Simulation summary

When PdIn in Pm-3m (uniaxial strain ε = +0.75% along [111]) is calculated with LDA+SOC (remark: without LO-TO splitting), the highest-frequency Γ mode without LO–TO splitting is 153 cm^-1.
We ran MACE-MPA-0+D3(BJ) (machine-learned potential) on In2SnS in I-42d (remark: without LO-TO splitting) and found that its highest-frequency Γ mode without LO–TO splitting is 237 cm^-1.
When Ti2W2CN in I-4m2 is calculated with GGA-PBEsol (remark: without LO-TO splitting), the highest-frequency Γ mode without LO–TO splitting is 707 cm^-1.
When ScCuSi in P6<sub>3</sub>/mmc ((0001) biaxial strain, ε<sub>∥</sub> = +1.6%, ε<sub>⊥</sub> = 0) is calculated with r2SCAN meta-GGA (remark: without LO-TO splitting), the highest-frequency Γ mode without LO–TO splitting is 337 cm^-1.
We ran r2SCAN meta-GGA on ZnInCrS<sub>4</sub> in Imma (remark: without LO-TO splitting) and found that its highest-frequency Γ mode without LO–TO splitting is 372 cm^-1.
When NaBaTi2O6 in P4/mmm is calculated with GGA-PBEsol (remark: without LO-TO splitting), the highest-frequency Γ mode without LO–TO splitting is 713 cm^-1.
When Li<sub>4</sub>HF<sub>3</sub> in Pm-3m is calculated with WC (remark: without LO-TO splitting), the highest-frequency Γ mode without LO–TO splitting is 933 cm^-1.
We ran r2SCAN meta-GGA on BiPdSbO6 in P312 (remark: without LO-TO splitting) and found that its highest-frequency Γ mode without LO–TO splitting is 648 cm^-1.
When AgSeS<sub>2</sub>O<sub>8</sub> in C2/m is calculated with r²SCAN+rVV10 (remark: has imaginary modes; without LO-TO splitting), the highest-frequency Γ mode without LO–TO splitting is 1327 cm^-1.
We ran MACE-MPA-0 (machine-learned potential) on Sc2SbSe in P4/mmm (on the lattice of In2SbSe) (remark: without LO-TO splitting) and found that its highest-frequency Γ mode without LO–TO splitting is 161 cm^-1.
When CdZn<sub>3</sub>S<sub>2</sub>Se<sub>2</sub> in P3m1 is calculated with PET-OMAD-S (machine-learned potential) (remark: without LO-TO splitting), the highest-frequency Γ mode without LO–TO splitting is 329 cm^-1.
We ran GGA-PBEsol on Al<sub>5</sub>N<sub>2</sub>P<sub>3</sub> in R3m (uniaxially strained by -2.4% along [11-20], zero transverse strain) (remark: without LO-TO splitting) and found that its highest-frequency Γ mode without LO–TO splitting is 700 cm^-1.
When Al<sub>2</sub>SeSI<sub>2</sub> in P-1 is calculated with r²SCAN+D3(BJ) (remark: without LO-TO splitting), the highest-frequency Γ mode without LO–TO splitting is 456 cm^-1.
When zinc-blende GaSb (ε<sub>biax</sub> = +1.6% in the (111) plane) is calculated with r2SCAN meta-GGA (remark: without LO-TO splitting), the highest-frequency Γ mode without LO–TO splitting is 220 cm^-1. In experiments on GaSb (F-43m), the highest zone-centre phonon is 226 cm⁻¹ (by Raman scattering, on a bulk sample).
When MoRh<sub>2</sub>Al in P4/mmm is calculated with PET-OMAD-S (machine-learned potential) (remark: without LO-TO splitting), the highest-frequency Γ mode without LO–TO splitting is 341 cm^-1.
When Sc<sub>2</sub>Se<sub>3</sub> in Fddd is calculated with r2SCAN meta-GGA (remark: without LO-TO splitting), the highest-frequency Γ mode without LO–TO splitting is 299 cm^-1.
We ran GGA-PBEsol on TiTaW<sub>4</sub> in Cmmm (remark: without LO-TO splitting) and found that its highest-frequency Γ mode without LO–TO splitting is 267 cm^-1.
We ran HSE06 hybrid DFT on CaGe in Cmcm (ε<sub>biax</sub> = -1.5% in the (001) plane) (remark: without LO-TO splitting) and found that its highest-frequency Γ mode without LO–TO splitting is 235 cm^-1.
We ran r²SCAN+rVV10 on Rb3SmP2S8 in P21 (remark: without LO-TO splitting) and found that its highest-frequency Γ mode without LO–TO splitting is 612 cm^-1.
We ran GGA-PBEsol on CuHg<sub>2</sub>InS<sub>4</sub> in Pmn2<sub>1</sub> (remark: without LO-TO splitting) and found that its highest-frequency Γ mode without LO–TO splitting is 315 cm^-1.
When wurtzite InP in P63mc (+1.5% shear strain between [11-20] and [0001]) is calculated with GFN1-xTB (tight binding) (remark: without LO-TO splitting), the highest-frequency Γ mode without LO–TO splitting is 336 cm^-1. In experiments on InP (F-43m), the highest zone-centre phonon is 304 cm⁻¹ (at room temperature, by Raman scattering, on a single crystal).
We ran r2SCAN meta-GGA on Mg<sub>2</sub>InPN<sub>4</sub> in Pmn2<sub>1</sub> (remark: without LO-TO splitting) and found that its highest-frequency Γ mode without LO–TO splitting is 908 cm^-1.
When AgPdF<sub>6</sub> in P-1 is calculated with r2SCAN meta-GGA (remark: without LO-TO splitting), the highest-frequency Γ mode without LO–TO splitting is 590 cm^-1.
We ran r2SCAN meta-GGA on Zr<sub>6</sub>PtSb<sub>2</sub> in P-62m (ε<sub>biax</sub> = +3.6% in the (11-20) plane) (remark: without LO-TO splitting) and found that its highest-frequency Γ mode without LO–TO splitting is 215 cm^-1.